Calculated properties

| formula | space group | system | method | remark | result | lab value |
|---|---|---|---|---|---|---|
| C8H4N8Tl2 | C2/c | - | r2SCAN+rVV10 | - | occupation n_2p per N atom 3.3; N 2p-band center vs. VBM (occupied states) -4.24 eV; occupation n_1s per H atom 0.7; H 1s-band center vs. VBM (occupied states) -5.80 eV | - |
| NH4CsCl2 | I41/amd | - | r2SCAN shifted to the HSE06 gap | - | refractive index for 589 nm light polarised normal to the c axis 1.58; refractive index along the c axis at 589 nm 1.56 | - |
| C8H8Ag2CoN6O11 | P-1 | - | r2SCAN+rVV10 | - | occupation n_2p per O atom 4.8; O 2p-band center vs. VBM (occupied states) -4.81 eV; occupation n_2p per N atom 3.1; N 2p-band center vs. VBM (occupied states) -5.18 eV; occupation n_1s per H atom 0.4; H 1s-band center vs. VBM (occupied states) -8.69 eV | - |
| SnCdYb | P-62m | - | r2SCAN + SOC | The undoped crystal's own electrons and holes change the coefficient by 10 μV/K or more up to 10²¹ per cm³ at 300 K, up to 10²¹ at 600 K and up to 10²¹ at 900 K, and the second set's often at heavier doping and lower temperature too. Those values, of which some even have their sign reversed, hang on the overlap, and on giving electrons and holes the same relaxation time. r2SCAN can close a real gap | 300 K conductivity-to-relaxation-time ratio (undoped) 19 ×10¹⁸ per Ω m s; 600 K conductivity-to-relaxation-time ratio (undoped) 60 ×10¹⁸ per Ω m s; 900 K conductivity-to-relaxation-time ratio (undoped) 97 ×10¹⁸ per Ω m s | - |
| beta-cristobalite silicon(IV) oxide | I-42d | - | HSE06 | - | calculated Eg 7.61 eV | SiO2 (amorphous, fused silica): band gap = 8.9 eV |
| Bi3SbSe6 | Pm | - | SCAN+rVV10 | - | me* 0.13 mₑ | - |
| Sr2MgMoO6 | I4/m | Nb on Mo's site | r2SCAN with HSE06 band edges | - | zero-phonon line for electron capture in charge state 0 2.64 eV; relaxation energy E_rel (electron capture, initial charge 0) 1.02 eV; average phonon energy for electron capture in charge state 0 50 meV; lower limit of the Huang-Rhys parameter for electron capture at q = 0 20.5; classical ΔEb for nonradiative electron capture at charge 0 0.64 eV; peak emission energy Eem for electron capture at charge 0 (if radiative) 1.62 eV | - |
| NiS(10-11) (R3m) deposited on BiNbO4(010) (Pnna) | - | - | r2SCAN+rVV10 | - | closest atomic contact across the interface 1.93 Å | - |
| PtNiF6 | R-3 | (10-10) in-plane biaxial strain of -0.75% | PBEsol+DMFT | - | highest long-lived on-site d-electron moment in the paramagnetic (PM) phase 1.915 μB; maximum short-time (τ = 0) d-shell moment 1.940 μB | - |
| SnPtCa | Pnma | - | r2SCAN | - | pressure coefficient dω/dp of the highest optical phonon 4.2 cm-1/GPa; Grueneisen coefficient of the highest-lying vibrational mode 1.74; lowest mode Grüneisen parameter γi, excluding modes below 50 cm-1 0.8; bulk modulus (K) 87 GPa | - |
| MoVSc2O6 | R3 | - | r2SCAN+U | - | magnetic moment per atom 0.00 μ_B/atom | - |
| Sc3Te2Se | P-3m1 | - | PET-OMat-S (machine-learned potential) | - | frequency of the lowest Γ-point optical mode (negative values denote imaginary frequencies) 89.52 cm^-1 | - |
| Ir2SrO6 | P-31m | - | HSE06 | - | maximum absolute local magnetic moment on Ir (atomic-sphere integration) 0.82 μB; maximum absolute local magnetic moment on O (atomic-sphere integration) 0.26 μB | - |
| C6H14N4S2 | P-1 | - | r2SCAN+rVV10 | - | occupation n_3p per S atom 4.3; S 3p-band center vs. VBM (occupied states) -1.63 eV | - |
| tetragonal germanium(IV) oxide | - | vacancy–Si defect pair (Va_O–Si_Ge) | HSE06 | - | E(2+/0) - E_VBM 2.69 eV; E_CBM - E(2+/0) 1.05 eV | - |
| CuAcKO3 | C2/m | - | r2SCAN+U | - | energy above the ground-state hull 6 meV/atom; density 6.40 g/cm3; formation energy with SOC -2.214 eV atom⁻¹ | - |
| La4GePTe2 | P2/m | - | PBEsol | - | DOS near EF (about ±0.4 eV) 0.350 states/eV per atom | - |
| MnBaS3 | Pnma | - | r2SCAN shifted to the HSE06 gap | - | calculated energy difference ΔE (absorption onset minus band gap) 0.21 eV; direct optical absorption onset E_onset at 10 μm⁻¹ 1.76 eV; direct absorption coefficient at 589 nm 18 per μm; theoretical maximum power conversion efficiency of a 0.5 μm thick solar cell from direct absorption 26.5 % | - |
| 1L InSe in contact with Tl(0001) | - | - | r2SCAN+rVV10 | - | unrelaxed W_sep 0.399 J/m2; interlayer distance 3.143 Å; WF of the contact 3.609 eV; ΔE_vac on adding the sheet 0.576 eV | - |
| Yb2RhIrO6 | C2/m | - | r2SCAN | - | EFG Vzz (Rh) -9.87 ×10²¹ V/m²; asymmetry parameter η of the Rh EFG tensor 0.45 | - |
| W2N (ditungsten nitride) | Pmmn | - | r2SCAN | - | density 17.50 g/cm3; mean nearest-neighbour distance 2.134 Å; lattice parameter along the a axis 2.876 Å; unit-cell parameter b 4.184 Å; unit cell dimension c 6.019 Å; average bond length from W to its 2 closest atoms 2.142 Å | W2N (cubic, Fm-3m): density = 17.7 g/cm³ |
| Rh11VO18 | P3 | - | r2SCAN+U | - | bulk modulus B0 249 GPa | - |
| ZrV4S10 | P-3m1 | (0001) in-plane biaxial strain of -3%, no out-of-plane cell relaxation | rev-vdW-DF2 | - | DOS near EF (about ±0.4 eV) 0.586 states/eV per atom; spin polarization P close to the Fermi level 0.94 %; largest local magnetic moment (spin contribution) 0.249 μB; elastic strain energy 16.64 meV/atom; average in-plane stress (σxx + σyy)/2 (tensile > 0) -5.008 GPa | - |
| AlGaMgSe2Te2 | C2 | - | r2SCAN | doubtful | direction-averaged hole mass mh (harmonic mean) 0.427 mₑ | - |
| SnGeOF2 | C2/m | absolute temperature 300 K | r2SCAN+rVV10 | - | lattice contribution to the thermal conductivity 1.4 W m-1 K-1; κ_lat without phonon-isotope scattering 1.4 W m-1 K-1; lattice thermal conductivity at a grain size of 100 nm 1.1 W m-1 K-1; phonon thermal diffusivity Dph 0.65 mm²/s; isochoric heat capacity Cv 2.12 MJ/(m³ K); anharmonic phonon line width in % of frequency (heat-capacity-weighted average) 5.8 | - |
| Ti5Si(02-21) surface | R32 | - | r2SCAN | - | surface formation energy 2.13 J/m2 | - |
| CsCl-type RhHf | - | - | SCAN | - | mean atomic volume 16.8 Å3/atom | volume = 16.80 Å³/atom (diffraction) |
| AgBa2N | Cmcm | - | r2SCAN+rVV10 | - | interband ε2 at 3 eV 5.6; interband ε2 at 5 eV 3.2 | - |
| Ca2PdIn | P4/mmm | - | r2SCAN | metallic, and in good metals electrons carry most of the heat | B/G 2.25; compressional wave velocity 3.86 km/s; shear-wave speed cs 2.04 km/s; Debye sound velocity vD 2.28 km/s; TD 233 K; minimum lattice thermal conductivity κ_min 0.52 W m-1 K-1 | - |
| NbN(100) (Fm-3m) deposited on ZnIn2Te4(100) (I-4) | - | - | r2SCAN+rVV10 | - | closest atomic contact across the interface 2.82 Å; interfacial dipole shift -2.30 eV | - |
| AgCuSe2O8 | P-1 | - | r2SCAN+U | - | mean local plus induced spin moment per Ag atom 1 μB; mean local plus induced spin moment per Cu atom 1 μB | - |
| NiGe/AlGaAs2(110) | - | - | r2SCAN | - | interface energy 1.19 J/m2 | - |